The first ionisation energy is 8.96 eV for platinum (Pt), 5.99 eV for Cm, 10.75 eV for radon (Rn), 12.97 eV for chlorine (Cl), 9.32 eV for beryllium (Be), 5.54 eV for cerium (Ce), 7.86 eV for tungsten (W), 5.28 eV for radium (Ra), 3.89 eV for cesium (Cs) and 14.53 eV for nitrogen (N).